Simulation summary

When SrHfO3 (010) on top of tetragonal HfO2 (001), fit 2 is calculated with r²SCAN+rVV10, the work of interfacial separation is 1.80 J/m2, the shortest distance across the interface is 2.00 Å and the potential step due to the interface dipole is -0.823 eV.
We ran r²SCAN+rVV10 shifted to the HSE06 gap on ScAlCl6 (scandium aluminum chloride) in No. 5 and found that its refractive index extrapolated to infinite wavelength is 1.81, its ion-clamped dielectric constant is 3.26, its refractive index at a wavelength of 589 nm is 1.84, its Δn (long-wavelength limit) is 0.047, its 589 nm birefringence is 0.053 and its Abbe number (νd) is 36.
We ran HSE06 on the (001) surface of InP in P42/mnm (10.4 Å film) and found that its calculated minimum direct band gap is 1.426 eV. In experiments on bulk InP (F-43m), the band gap is 1.35 eV (300 K).
When the 119Sn Mössbauer parameters of intermetallic LaAuSn2 in No. 71 is calculated with r2SCAN, the mean IS (vs. CaSnO3 or SnO2) is 2.04 mm/s.
When intermetallic NaBeBi in No. 194 is calculated with HSE06, the incompressibility is 32 GPa.
When the (Sn_C + Ge_C) complex in cubic diamond (carbon) is calculated with HSE06 (remark: Ge_C–Sn_C(+2) may not be converged; Ge_C–Sn_C(+1) may not be converged), the charge-state transition level (2+/+) referenced to the VBM is 0.40 eV and the charge-state transition level (2+/+) under the CBM is 4.91 eV.
We ran r2SCAN on MgFeCoP2 (magnesium iron cobalt phosphide) in No. 119 and found that its main component Vzz of the EFG tensor at Mg is -0.65 ×10²¹ V/m², its magnesium electric field gradient (EFG) asymmetry parameter is 0.00, its magnitude of CQ(Mg) is 3.11 MHz, its highest zero-field quadrupole resonance frequency of the Mg nuclei is 0.934 MHz, its main component Vzz of the EFG tensor at Fe is -3.16 ×10²¹ V/m² and its iron electric field gradient (EFG) asymmetry parameter is 0.00.
We ran PBEsol+DMFT on the neutral V_Mg defect in intermetallic MgMoFe4 in No. 216 (24-atom cell) and found that its max. long-lived d moment (PM state) is 1.248 Bohr magnetons and its max. instantaneous d moment is 2.136 Bohr magnetons.
We ran r²SCAN+rVV10 on NiC6N2H4Br2 in No. 26 and found that its average Ni vibrational frequency ωav is 187 cm⁻¹, its average C vibrational frequency ωav is 849 cm⁻¹, its average N vibrational frequency ωav is 677 cm⁻¹, its average H vibrational frequency ωav is 1667 cm⁻¹ and its average Br vibrational frequency ωav is 106 cm⁻¹.
When intermetallic NbPd2Au2 in No. 12 is calculated with r2SCAN, the ratio of absorption cross-section to particle volume for a small sphere suspended in water at wavelengths of 400 to 700 nm is 8.6 μm²/μm³ and the ratio of absorption cross-section to particle volume for a small sphere suspended in water at wavelengths of 700 to 1350 nm is 3.2 μm²/μm³.
We ran r2SCAN on intermetallic MnFe8 in No. 69 and found that its modulus of rigidity (G) is 53 GPa and its modulus of elasticity in tension is 140 GPa.
We ran HSE06 on intermetallic Pd3Ag4Au4 in No. 71 and found that its calculated Eg is 0.00 eV.
We ran r2SCAN on ZrPd2Au in I4/mmm and found that its real part ε1 of the complex permittivity for 633 nm light is 16 and its ε2 at 633 nm is 25.
When K2ZnGeO4 in No. 29 is calculated with HSE06, the calculated Eg is 4.82 eV.
We ran r2SCAN on TiRuOsGe (titanium ruthenium osmium germanide) in No. 216 and found that its average Bader charge of Ti is 1.48 e, its average Bader charge of Ru is -0.63 e, its average Bader charge of Os is -1.11 e and its average Bader charge of Ge is 0.26 e.
We ran r2SCAN on intermetallic U2Mn in No. 191 (remark: doubtful; without LO-TO splitting) and found that its highest-frequency Γ mode without LO–TO splitting is 218 cm⁻¹.
When Sr6MnO8 (strontium manganese oxide) in No. 225 is calculated with r²SCAN+U, the largest local spin moment inside an integration sphere is 2.86 Bohr magnetons.
When Sr2CdTeO6 in No. 225 (on the lattice of Ba2CdTeO6) is calculated with mBEEF, the calculated Eg is 1.54 eV. Experimentally, unstrained Sr2CdTeO6 (P21/c) has a band gap of 3.8 eV (powder, diffuse reflectance).
When PbO (lead(II) oxide) in No. 64 is calculated with r²SCAN+rVV10, the E_form is -1.24 eV atom⁻¹. In experiments on PbO (phase not stated), the formation enthalpy is -219 kJ/mol (298 K).
When the (10-1) surface of Sr2GeO4 in P21/c is calculated with r2SCAN, the E_surf is 0.81 J/m2.
When the 121Sb Mössbauer parameters of Tm3Sb (thulium antimonide) in No. 86 is calculated with r²SCAN+rVV10, the Sb isomer shift δ (vs. InSb) is 2.00 mm/s, the electric quadrupole interaction parameter eQV_zz for antimony is 1.23 mm/s, the main component Vzz of the EFG tensor at Sb is -2.80 ×10²¹ V/m² and the antimony electric field gradient (EFG) asymmetry parameter is 0.30.
When intermetallic LaHfAu2Ga2 in No. 187 is calculated with r2SCAN, the unscreened plasma frequency is 3.34 eV, the √⟨v_F²⟩ is 4.58 ×10⁵ m/s, the product of resistivity and mean free path is 24.8 ×10⁻¹⁶ Ω m², the lowest Drude plasma frequency is 2.24 eV, the ωp,max is 3.77 eV and the best-axis ρλ is 22.1 ×10⁻¹⁶ Ω m².
We ran r2SCAN on C14 FeBe2 in P63/mmc and found that its largest local moment is 2.39 Bohr magnetons, its magnetisation μ0M is 0.96 T, its magnitude of the spin polarization at the Fermi level is 2 % and its energy by which FM order is favored over the best competing order is 122 meV per magnetic atom. Experiment gives FeBe2 (P63/mmc) a net moment of 0.647 μB/atom (at 5 K, by magnetisation measurements).
We ran r²SCAN+rVV10 shifted to the HSE06 gap on FrRuS2 (francium ruthenium sulfide) in No. 71 and found that its calculated excess of the optical onset over the energy gap is 0.21 eV, its direct optical absorption onset E_onset at 10 μm⁻¹ is 1.27 eV and its ideal solar cell efficiency for a 0.5 μm thick absorber with direct absorption only is 25.3 %.